First-principles data

Crystal & Space group & Case & Functional & Result & lab value \\
\hline
indium(II) selenide (InSe) & Pnnm, No. 58 & - & r2SCAN+rVV10 & effective mass of holes in the a direction 0.26 m_0; hole effective mass along c 0.36 m_0; hole mass along the b-axis 0.76 m_0 & InSe (3-layer polytype, R3m): hole mass 0.73 m_e (in the basal plane, photoluminescence of acceptor levels); InSe (γ, R3m): hole mass 0.17 m_e (along c, photoluminescence) \\
Sr2AlNbO6 & Fm-3m & -1.5% biaxial strain in the (001) plane & HSE06+BSE & E$_B$ of the lowest-lying direct exciton 0.633 eV; refractive index at 589 nm including excitonic effects 2.183 & - \\
SrBiS$_2$F & P4/nmm, No. 129 & (001) face, S-terminated, with Bi beneath, from the bulk band edges & HSE & surface EA 4.24 eV & - \\
ScZrCo4 & F-43m & - & r²SCAN & computed E$_{gap}$ 0.00 eV & - \\
Mg5In2 & Ibam & (021) surface, ending in Mg over Mg and MgIn2 & r²SCAN & outward displacement of the outermost Mg atoms relative to the slab centre -0.28 Å & - \\
Mn$_2$Fe$_3$ & C2/c, No. 15 & - & r²SCAN & magnetization M 3.17 Bohr magnetons per atom & - \\
HfSSe on SnS2 & - & - & r2SCAN+rVV10 & interlayer adhesion energy 13.06 meV Å⁻²; interface spacing 3.445 Å; dipole-induced potential step at the interface 0.036 eV & - \\
KInBr4 & Pnna & - & r2SCAN+rVV10 and r2SCAN & frequency of the most intense IR-active phonon 226 1/cm; IR intensity of the most intense mode 84.7 km/mol; total intensity of the IR-active modes 442 km/mol; highest polar LO phonon frequency 252 1/cm & - \\